Simulation summary

Task: estimate the r2SCAN+rVV10 result for C₁₇H₁₄ClCuN₅O₂ (P1̄).
Answer: volume per atom 10 A^3/atom

Task: estimate the PBEsol result for NaLi7O8 (Imm2).
Answer: volume per atom 10 A^3/atom

Q: What does r2SCAN+U give for CrF₄ (chromium tetrafluoride) (I4₁md)?
A: The volume per atom is 12 A^3/atom.
Experimentally, CrF4 (C2/c) has a volume of 12.42 Å³/atom (diffraction).

Task: estimate the r2SCAN result for Ca₂Ni₂In (C2/c).
Answer: volume per atom 21 A^3/atom

Task: estimate the HSE06 result for Cd₂Hg₂ZnSe₅ (I4̄m2) (under uniaxial strain of -2% in the [001] direction).
Answer: volume per atom 28 A^3/atom

Task: estimate the r2SCAN+rVV10 result for C6H6AgClO4 (Cmcm).
Answer: volume per atom 10 A^3/atom
In experiments on it, the volume is 10.44 Å³/atom (158 K, diffraction).

Q: What does r2SCAN+rVV10 give for AuInMoS₄ (P2)?
A: The volume per atom is 23 A^3/atom.

Q: What does r2SCAN give for TlGaSe2 (I4/mcm)?
A: The volume per atom is 27 A^3/atom.
As measured, it has a volume of 26.01 Å³/atom (diffraction).

Q: What does PET-OMat-S (machine-learned potential) give for CsAlTe2 (C2/c)?
A: The volume per atom is 44 A^3/atom.

Q: What does PBEsol give for Sn₂Ge₃Te₅ (R3̄m)?
A: The volume per atom is 28 A^3/atom.

Task: estimate the r2SCAN result for a random substitutional alloy of Al₀.₂₅Ir₀.₇₅F₃ (R3̄c).
Answer: volume per atom 12 A^3/atom

Task: estimate the r2SCAN result for CdZnSe2 (P-4m2) (+2% biaxial strain in the (001) plane).
Answer: volume per atom 26 A^3/atom